Simulation summary

an optimally tuned hybrid (PBE-based) predicts that Sr4As2O in #139 has a tuned share of exact exchange at short range of 30.9 % and a spread of the Wannier function that it's tuned on of 3.49 Å².
r²SCAN predicts that CaTi2IrO8 in Cmmm has a field gradient Vzz (Ca) of 2.92 ×10²¹ V/m², a field gradient's asymmetry (Ca) of 0.98, a quadrupole coupling size (Ca) of 2.88 MHz, a highest NQR line (Ca) of 0.554 MHz, a field gradient Vzz (Ti) of 4.08 ×10²¹ V/m² and a field gradient's asymmetry (Ti) of 0.92.
r²SCAN predicts that wurtzite HgS has a volume of 26.1 Å³ per atom. As measured, HgS (F-43m) has a volume of 25.05 Å³/atom (diffraction).
r²SCAN gives hafnium manganese gallium carbide (Hf2Mn4Ga3C3) in #15 a states at the Fermi level of 0.37 per eV per atom.
r2SCAN+rVV10 predicts that TaTe2 (20-1)/LaNbO4 (22-1) has a shortest distance across of 2.61 Å and an interface dipole of -0.0625 eV.
r²SCAN predicts that Sr3YAl8 intermetallic in #156 has a volume of 22.6 Å³ per atom.
r²SCAN gives WNi4Pd in F-43m a wavelength (dip in reflectance) of 660 nm and a reflectance (dip in reflectance) of 62 %.
r²SCAN gives cuprite-type Ag2O an energy above hull of 0.0 meV/atom, a cohesive energy of 3.01 eV/atom and a density of 7.15 g/cm³. Measurements on Ag2O (Pn-3m) find a cohesive energy of 2.9219 eV per atom (cubic, 0 K) and a density of 7.1 g/cm³ (293 to 298 K).
r²SCAN gives Pd4Au3Sn2 intermetallic in #12 (remark: metallic, and in good metals electrons carry most of the heat) a bulk over shear modulus of 4.49, a longitudinal sound speed of 3.76 km/s, a transverse sound speed of 1.56 km/s, a mean sound speed of 1.76 km/s, a Debye temperature of 204 K and a minimum lattice thermal conductivity of 0.58 W/(m K).
HSE predicts that thallium strontium vanadium fluoride (Tl2SrV3F12) in #12 has a calculated band gap of 0.00 eV.
mBEEF gives La2Pd4GaAl3 in P-4m2 a volume of 19.4 Å³ per atom.
r²SCAN predicts that the (0001) surface plane of hexagonal close-packed Sn (16.0 Å thin film) has a mean distance to the nearest neighbour of 3.261 Å, a distance between the film's outermost nuclei of 13.94 Å and a shortest distance between two atoms of 3.261 Å.
r²SCAN predicts that MgPdAgAu intermetallic in #216 has a states at the Fermi level per eV per atom of its element (Pd 4d) of 0.20, a states at the Fermi level per eV per atom of its element (Ag 4d) of 0.049 and a states at the Fermi level per eV per atom of its element (Au 5d) of 0.059.
r²SCAN gives barium yttrium silver sulfide (BaYAgS3) in #63 a bulk modulus of 55 GPa.
r²SCAN predicts that calcium silver gold germanide (Ca3AgAu6Ge4) in #44 has an elastic constant (C44) of 31.5 GPa, an elastic constant (C55) of 26.8 GPa and an elastic constant (C66) of 14.4 GPa.
r²SCAN gives scandium iridium silicide (Sc2Ir3Si) in #166 a wavelength (dip in reflectance) of 570 nm and a reflectance (dip in reflectance) of 54 %.
r2SCAN+rVV10 predicts that PrOI in #129 (remark: 4f levels left out) has an energy above hull of 0.0 meV/atom, a density of 6.07 g/cm³ and a formation energy with spin-orbit coupling of -2.945 eV/atom.
r²SCAN gives Ti2Pt2Ag intermetallic in #127 a sizes of spin moments (with spin-orbit coupling, Ti) of 0.15 μB and a net spin moment (with spin-orbit coupling) of 0.35 μB per formula unit.
r2SCAN+rVV10 gives Tl2SrGeO4 in Pmn21 a volume of 19.9 Å³ per atom.
r2SCAN+rVV10 and r2SCAN gives beta-K2Hg3Ge2S8 a mean longitudinal polar phonon of 22 meV.
r²SCAN predicts that Na4SnSi2Se6 in C2 has a field gradient Vzz (Sn) of -0.55 ×10²¹ V/m², a field gradient's asymmetry (Sn) of 0.53, a field gradient Vzz (Si) of -3.23 ×10²¹ V/m² and a field gradient's asymmetry (Si) of 0.07.
r²SCAN predicts that Ti3CSbN in #164 has a field gradient Vzz (N) of -0.12 ×10²¹ V/m², a field gradient's asymmetry (N) of 0.00, a quadrupole coupling size (N) of 0.060 MHz and a highest NQR line (N) of 0.045 MHz.
r²SCAN gives zinc beryllium sulfide (ZnBe2S3) in #43 a free path beyond which half of the heat is carried at 300 K by the Boltzmann equation in r2SCAN of 346.4 nm, a mean lattice thermal conductivity with one isotope of each element at 300 K by the Boltzmann equation in r2SCAN of 20.51 W/(m K) and a share of the heat-carrying phonons' scattering that is by four-phonon collisions at 300 K by the Boltzmann equation in r2SCAN of 5.0 %.
r²SCAN gives L21 Ni2NbGa a calculated band gap of 0.00 eV. When it is measured, the band gap is 0 eV (Heusler, a metal, no gap).